Calculated properties

Compound	Space group	System	experiment	Functional	Remark	Result
Cd2KCs3F9	No. 164	-	-	DFT-r2SCAN	-	elastic constant (C11) 68.1 GPa; elastic constant (C12) 30.4 GPa; elastic constant (C13) 33.8 GPa; elastic constant (C33) 62.6 GPa; elastic constant (C44) 23.2 GPa; elastic constant (C14) -5.5 GPa
NiAs-type MgTe	-	V_Mg, in the growth that favours it most	-	r2SCAN+rVV10 with HSE06 band edges	-	formation energy with Fermi level in mid gap 0.72 eV
CuNb2Si2	No. 71	-	-	DFT-r2SCAN	-	elastic constant (C44) 131 GPa; elastic constant (C55) 121 GPa; elastic constant (C66) 122 GPa
PbFeF6	No. 225	-	-	DFT-r2SCAN	-	lowest optical phonon at the zone centre (negative if imaginary) -29.09 cm⁻¹
Ir3Zr2Sc	No. 123	-	-	DFT-r2SCAN	-	interband ε2 (0.5 eV) 36; interband ε2 (0.75 eV) 27; interband ε2 (1 eV) 23; interband ε2 (1.25 eV) 19; interband ε2 (1.5 eV) 19; interband ε2 (2 eV) 12
IrGaMnO6	No. 15	at 300 K	-	r2SCAN+U	-	median speed (heat carriers along the best direction) 2.6 km/s; median lifetime (heat carriers along the best direction) 18 ps
Cr2ZnSe4	No. 227	-	saturation moment per atom 0.8571 μB (spinel, 2 K, magnetisation)	r2SCAN-L	in its own antiferromagnetic order	net magnetic moment 0.00 μB/atom
Al2Ag3Sc	No. 194	-	-	DFT-r2SCAN	-	shear modulus 38.9 GPa; Young's modulus 103 GPa; Poisson ratio 0.32; density 6.67 g/cm³; hydrostatic bulk modulus 96.3 GPa; universal anisotropy index 0.33
Ru3CrP2	No. 26	-	-	DFT-r2SCAN	-	states at the Fermi level 0.57 per eV per atom
rutile-like CoC4N6	-	-	-	DFT-r2SCAN	-	elastic constant (C11) 8.3 GPa; elastic constant (C12) 8.1 GPa; elastic constant (C13) 12.7 GPa; elastic constant (C22) 23.0 GPa; elastic constant (C23) 24.6 GPa; elastic constant (C33) 145 GPa
Mo4Cu3O12	No. 148	-	-	r2SCAN+U	-	field gradient Vzz (Cu) -4.82 ×10²¹ V/m²; field gradient's asymmetry (Cu) 0.12; quadrupole coupling size (Cu) 25.6 MHz; highest NQR line (Cu) 12.8 MHz
TiHf2Te6	No. 164	+2% biaxial strain in the (0001) plane	-	HSE12s+SOC	-	density of states within about 0.2 eV of the Fermi level 0.201 states/eV per atom
AgAuS	Ima2	-	-	SCAN+rVV10	doubtful: the cell isn't fully relaxed	formation energy -0.08 eV/atom
ZnMgLa2S5	No. 36	-	-	DFT-r2SCAN	-	rms displacement at 298 K (Zn, a) 0.090 Å; rms displacement at 298 K (Zn, b) 0.122 Å; rms displacement at 298 K (Zn, c) 0.095 Å; rms displacement at 298 K (S, a) 0.086 Å; rms displacement at 298 K (S, b) 0.089 Å; rms displacement at 298 K (S, c) 0.090 Å
Ta3ZrC4	No. 221	-	-	PBEsol+SOC	-	superconducting gap 0.87 meV; gap spread 36 %; London penetration depth 36 nm; coherence length 120 nm; Sommerfeld coefficient with phonon enhancement 9.4 mJ/(K² mol of formula units); states of both spins at Fermi level 0.30 per eV per atom
InTi2YC	No. 123	-	-	PBEsol+DMFT	-	largest lasting moment of a d shell in the paramagnet 0.299 μB; largest instantaneous moment of a d shell 1.612 μB; mass enhancement of the quasiparticles 1.316
GaCu2La2	No. 71	-	-	DFT-r2SCAN	-	electrons per atom (filled shells, Ga 4s) 1.2; band centre from the Fermi level (filled shells, Ga 4s) -6.40 eV; electrons per atom (filled shells, Ga 4p) 2.5; band centre from the Fermi level (filled shells, Ga 4p) -2.01 eV
Co2BaS3	No. 63	-	-	r2SCAN shifted to the HSE06 gap	-	refractive index at 589 nm (along a) 2.95; refractive index at 589 nm (along b) 2.58; refractive index at 589 nm (along c) 3.16
CrNdAsO	No. 129	-	-	DFT-r2SCAN	-	states at the Fermi level 0.45 per eV per atom
V3Zn2O8	No. 12	-	-	r2SCAN+U	-	highest phonon frequency 763 cm-1; highest longitudinal phonon frequency at gamma 749 cm-1; mean phonon frequency 371 cm-1; Debye temperature of the mean phonon frequency 712 K; widest phonon gap 0 cm-1; zero point energy 69.0 meV/atom
InAu4Pd	No. 12	-	-	DFT-r2SCAN	metallic, and in good metals electrons carry most of the heat	electronic thermal conductivity by Wiedemann Franz at 300 K 91 W/(m K); bulk over shear modulus 6.18; longitudinal sound speed 3.30 km/s; transverse sound speed 1.20 km/s; mean sound speed 1.37 km/s; Debye temperature 157 K; minimum lattice thermal conductivity 0.47 W/(m K)
Ru2NaP2	No. 139	-	-	DFT-r2SCAN	-	permittivity at 633 nm (ε1) 5.9; permittivity at 633 nm (ε2) 12
NH4LiBeF4	No. 33	-	NH4LiBeF4 (Pca21): volume 9.35 Å³/atom (diffraction)	DFT-r2SCAN	-	volume 9.0 Å³/atom
Fe5CaAs3	No. 11	-	-	r2SCAN+DMFT at 600 K with a fixed double counting, paramagnetic	-	paramagnet's gap by DMFT 0.0 eV; largest instantaneous local moment along one axis by DMFT 2.51 μB; paramagnet's largest lasting local moment along one axis by DMFT 2.11 μB
alpha-Ti	-	-1% uniaxial strain along [0001]	-	DFT-r2SCAN	-	resistivity times mean free path, ρλ (in the basal plane) 12.59 10⁻¹⁶ Ω m²; resistivity times mean free path, ρλ (along c) 10.49 10⁻¹⁶ Ω m²; energy relative to the unstrained cell 0.810 meV/atom; uniaxial stress, positive in tension -1.557 GPa
PtIr2Nb	No. 123	-	-	DFT-r2SCAN	-	colour CIELAB (L*) 83; colour CIELAB (a*) 0.00; colour CIELAB (b*) -2; colour CIELAB (C*) 2
MgHfNi4	F-43m	-	-	DFT-PBEsol	-	Drude plasma energy (mean over directions) 3.252 eV; resistivity times mean free path, ρλ (mean over directions) 13.00 10⁻¹⁶ Ω m²; Poisson's ratio (Hill average) 0.298; longitudinal speed of sound in a polycrystal 5.477 km/s; transverse speed of sound in a polycrystal 2.940 km/s; elastic Debye temperature 417.5 K
Cu2BaO2	No. 141	Mg_Cu	-	r2SCAN with HSE06 band edges	-	transition level above valence band (+1/0) 2.51 eV; transition level below conduction band (+1/0) 0.07 eV
CdPt	No. 123	-	-	DFT-r2SCAN	-	reflectance (450 nm) 50 %; reflectance (550 nm) 56 %; reflectance (633 nm) 60 %; reflectance (650 nm) 60 %
SrNi2Sb2	P-3m1	-	-	DFT-r2SCAN	without LO-TO splitting	highest zone-center phonon frequency 223 cm-1
NbSr3As3O	No. 62	-	-	r2SCAN+rVV10	-	volume 27.6 Å³/atom
LaCu4Al8	Immm	neutral Cu vacancy, 26-atom cell, from the pure elements	-	DFT-r2SCAN	-	formation energy 1.08 eV